Calculated properties

[r2SCAN] Hf₆PdIn₂ (P-62m, hexagonal): V/N = 21.3 Å³/atom
[r2SCAN] Ag₆AuIn (P4/mmm, tetragonal): V/N = 17.8 Å³/atom
[HSE06] SrAuTeF (P4/nmm, tetragonal): V/N = 22.5 Å³/atom
[r2SCAN+D4] Cs₂Ba₂AsSb (P4mm, tetragonal): V/N = 48.9 Å³/atom
[r2SCAN] SrIn (Pmma, orthorhombic): V/N = 33.0 Å³/atom
[r2SCAN] chalcopyrite TlCuS₂: V/N = 22.3 Å³/atom; vs measured: volume 21.87 Å³/atom (diffraction)
[PET-MAD-S 1.6 (machine-learned potential)] Ra₂YMoO₆ (Fm-3m, cubic), under biaxial strain of -1.5% in the (001) plane: V/N = 15.0 Å³/atom
[PBEsol] CaOsO₄ (I4₁/a, tetragonal): V/N = 12.7 Å³/atom